Simulation summary

1. Mo2SeS3 (space group P-6m2): r²SCAN+rVV10 electron density of states mass 2.7 m_e, effective density of conduction states at 300 K 1.1e+20 per cm³, distance to the next conduction band 0.00 eV, hole mass 0.82 m_e, hole density of states mass 0.81 m_e, effective density of valence states at 300 K 1.8e+19 per cm³
2. rubidium yttrium plutonium telluride Rb₃Y₂PuTe₆ (space group C2/m): r²SCAN+rVV10 electron density of states mass 11 m_e, effective density of conduction states at 300 K 9.5e+20 per cm³, distance to the next conduction band of its spin 0.00 eV, hole mass 4.1 m_e, hole density of states mass 2.8 m_e, effective density of valence states at 300 K 1.2e+20 per cm³
3. cadmium manganese plutonium oxide Cd₂MnPuO₆ (space group R3̄): r²SCAN+U electron density of states mass 3.1 m_e, effective density of conduction states at 300 K 1.4e+20 per cm³, distance to the next conduction band of its spin 0.13 eV, distance to the conduction bottom of the other spin 0.88 eV, hole mass 1.4 m_e, hole density of states mass 0.80 m_e
4. BeBr2 (space group Ibam): r²SCAN+rVV10 electron density of states mass 0.55 m_e, effective density of conduction states at 300 K 1e+19 per cm³, distance to the next conduction band 0.12 eV, hole mass 3.2 m_e, hole density of states mass 5.4 m_e, effective density of valence states at 300 K 3.1e+20 per cm³
5. Li₃TeI (space group P2₁/m): r²SCAN+rVV10 electron density of states mass 0.62 m_e, effective density of conduction states at 300 K 1.2e+19 per cm³, distance to the next conduction band 0.00 eV, hole mass 0.96 m_e, hole density of states mass 2.1 m_e, effective density of valence states at 300 K 7.7e+19 per cm³
6. cesium potassium gallium bromide CsK₂GaBr₄ (space group Cmcm): r²SCAN+rVV10 electron density of states mass 3.6 m_e, effective density of conduction states at 300 K 1.7e+20 per cm³, distance to the next conduction band 0.00 eV, hole mass 2.8 m_e, hole density of states mass 8.2 m_e, effective density of valence states at 300 K 5.9e+20 per cm³
7. potassium lithium strontium bromide K₂LiSrBr₅ (space group Cmc2₁): r²SCAN+rVV10 electron density of states mass 0.39 m_e, effective density of conduction states at 300 K 6.2e+18 per cm³, distance to the next conduction band 0.05 eV, hole mass 3.6 m_e, hole density of states mass 3.8 m_e, effective density of valence states at 300 K 1.8e+20 per cm³
8. silver hafnium chloride Ag₂HfCl₆ (space group P3̄1m): r²SCAN+rVV10 electron density of states mass 2.9 m_e, effective density of conduction states at 300 K 1.2e+20 per cm³, distance to the next conduction band 0.29 eV, hole mass 3.4 m_e, hole density of states mass 11 m_e, effective density of valence states at 300 K 9.7e+20 per cm³
9. BaCuFeF7 (space group C2): r²SCAN+U electron density of states mass 14 m_e, effective density of conduction states at 300 K 1.3e+21 per cm³, distance to the next conduction band of its spin 0.00 eV, hole mass 14 m_e, hole density of states mass 10 m_e, effective density of valence states at 300 K 8.1e+20 per cm³
10. C₆H₁₃NO₃ (space group P1̄): r²SCAN+rVV10 electron density of states mass 7.2 m_e, effective density of conduction states at 300 K 4.9e+20 per cm³, distance to the next conduction band 0.55 eV, hole mass 5.3 m_e, hole density of states mass 8.4 m_e, effective density of valence states at 300 K 6.1e+20 per cm³
11. germanium monosulfide (GeS) (space group P3m1): r²SCAN+rVV10 electron density of states mass 0.75 m_e, effective density of conduction states at 300 K 1.6e+19 per cm³, distance to the next conduction band 2.76 eV, hole mass 0.56 m_e, hole density of states mass 1.7 m_e, effective density of valence states at 300 K 5.5e+19 per cm³; vs observed: GeS (orthorhombic layered, Pnma): hole mass 2.44 m_e (along c, 77 K, ARPES)
12. La2ZnCoO6 (space group R-3): r²SCAN+U electron density of states mass 2.9 m_e, effective density of conduction states at 300 K 1.2e+20 per cm³, distance to the next conduction band of its spin 0.28 eV, hole mass 1.5 m_e, hole density of states mass 7.5 m_e, effective density of valence states at 300 K 5.2e+20 per cm³
13. C₁₄H₄N₂O₈Zn₂ (space group P4₂/mnm): r²SCAN+rVV10 electron density of states mass 14 m_e, effective density of conduction states at 300 K 1.3e+21 per cm³, distance to the next conduction band 0.00 eV, hole mass 11 m_e, hole density of states mass 14 m_e, effective density of valence states at 300 K 1.3e+21 per cm³
14. NaGeNbO₅ (space group C2/c): r2SCAN electron density of states mass 1.0 m_e, effective density of conduction states at 300 K 2.6e+19 per cm³, distance to the next conduction band 0.34 eV, hole mass 5.6 m_e, hole density of states mass 9.3 m_e, effective density of valence states at 300 K 7.1e+20 per cm³
15. LiNbO2F2 (space group P21/c): r2SCAN electron density of states mass 5.7 m_e, effective density of conduction states at 300 K 3.4e+20 per cm³, distance to the next conduction band 0.00 eV, hole mass 6.1 m_e, hole density of states mass 14 m_e, effective density of valence states at 300 K 1.3e+21 per cm³
16. C11H14N2O4S (space group P21): r²SCAN+rVV10 electron density of states mass 4.8 m_e, effective density of conduction states at 300 K 2.6e+20 per cm³, distance to the next conduction band 0.00 eV, hole mass 5.6 m_e, hole density of states mass 4.8 m_e, effective density of valence states at 300 K 2.6e+20 per cm³